| Compound | Space group | Case | measured | Functional | Remark | Volume per atom [Å3/atom] |
|---|---|---|---|---|---|---|
| In$_3$Al$_3$P$_5$Bi | P3m1 | - | - | GGA-PBEsol | - | 24.3 |
| Fe5AlS8 | F-43m | - | - | r²SCAN | - | 17.8 |
| Sc$_2$ZrGa | Pmm2 | - | - | OFR2 | - | 20.8 |
| Rh2PdSn2 | P4/mbm | - | - | r²SCAN | - | 17.2 |
| NaLiAg$_2$I$_4$ | I$\bar{4}$ | - | - | r2SCAN+rVV10 | - | 35.8 |
| ZrAs$_2$Se | P4mm | - | - | r2SCAN+rVV10 | - | 22.7 |
| Cu6NbWTe8 | P-4m2, no. 115 | - | - | r2SCAN+rVV10 | - | 25.4 |
| SrCu3Au2 | P6/mmm | - | - | r²SCAN | - | 18.0 |
| CuFeP$_2$O$_7$ | P1 | - | - | r2SCAN+U | - | 11.0 |
| Pt3Ni3GeSi2 | I-4m2 | at 6 GPa | - | r²SCAN | - | 13.9 |
| GaAlPSb | P-4m2 | - | - | GGA-PBEsol | - | 24.3 |
| Sc$_4$FeAl$_3$ | P4/mmm | - | - | r²SCAN | - | 18.6 |
| Fe0.5La0.5Pd3 | Pm-3m | random alloy | - | r²SCAN | - | 16.5 |
| Tm$_5$SiS$_5$ | C2/m | - | - | r²SCAN | - | 22.6 |
| Ba$_8$RhAu$_2$ | C2/m | - | - | r2SCAN+rVV10 | - | 50.3 |
| Ga$_4$SnS$_7$ | Pc | - | volume 22.91 Å³/atom (293 K, diffraction) | PBE+D3 | D3 may have made this false | 23.0 |